| Compound | Symmetry | Case | Method | Remark | Result | experiment |
|---|---|---|---|---|---|---|
| LaNiSb | P63/mmc | - | r2SCAN meta-GGA | - | N_5d(E_F) of La in states/(eV·La atom) 0.53; N_4f(E_F) of La in states/(eV·La atom) 0.039; N_3d(E_F) of Ni in states/(eV·Ni atom) 0.20; N_5s(E_F) of Sb in states/(eV·Sb atom) 0.002; N_5p(E_F) of Sb in states/(eV·Sb atom) 0.12 | - |
| CrB-type VB | - | - | r2SCAN meta-GGA | - | plasma frequency along the a axis 3.5 eV; plasma frequency along the b axis 4.5 eV; c-axis plasma frequency 4.4 eV | - |
| Ba2HfSe2S2 | I4/mmm, #139 | substitutional K on the Ba site (K(Ba)) | r²SCAN+rVV10 with HSE06 band edges | further charges may be stable | zero-phonon line (ZPL) for electron capture at q = 0 1.21 eV | - |
| Cr3Si-type Nb3Rh | - | - | rev-vdW-DF2 | - | DOS near E_F (about ±0.4 eV) 0.934 states/eV per atom | - |
| BaCo2(PO4)2 | R-3 | - | r²SCAN+U | - | electric field gradient (EFG) V_zz at barium nuclei 10.8 ×10²¹ V/m²; asymmetry parameter η of the Ba EFG tensor 0.00; Ba NQCC (absolute value) 61.4 MHz; highest nuclear quadrupole resonance frequency of barium 30.7 MHz; electric field gradient (EFG) V_zz at cobalt nuclei 10.7 ×10²¹ V/m²; asymmetry parameter η of the Co EFG tensor 0.00 | - |
| NaRuFeP2 | I-4m2, #119 | - | SCAN | - | ΔH_f -0.52 eV atom⁻¹ | - |
| NiHfO3 | R-3, #148 | - | r²SCAN+U | - | D_calc 8.37 g/cm3; E_hull (compound itself excluded from the hull) 112 meV atom⁻¹ | - |
| infinite-layer CaCuO2 | - | -0.75% uniaxial strain along [110] | DFT-LDA | without LO-TO splitting | highest Γ-point phonon frequency 643 cm-1 | CaCuO2 (infinite-layer, P4/mmm): highest zone-centre phonon 573 cm⁻¹ (film, 300 K, infrared reflectivity) |